First-principles data

## scheelite-type yttrium arsenate
DFT-r2SCAN results
computed direct band gap: 4.91 eV

## BaCd2P2 in P-3m1, #164
DFT-HSE06 results
computed direct band gap: 1.54 eV
experiment: band gap 1.46 eV (powder, photoluminescence)

## KCuHg(CN)3 in R-3m
r²SCAN+rVV10 results
computed direct band gap: 2.86 eV

## CsBaNpZrO6 in P4/nmm, #129
DFT-HSE06 results
computed direct band gap: 3.02 eV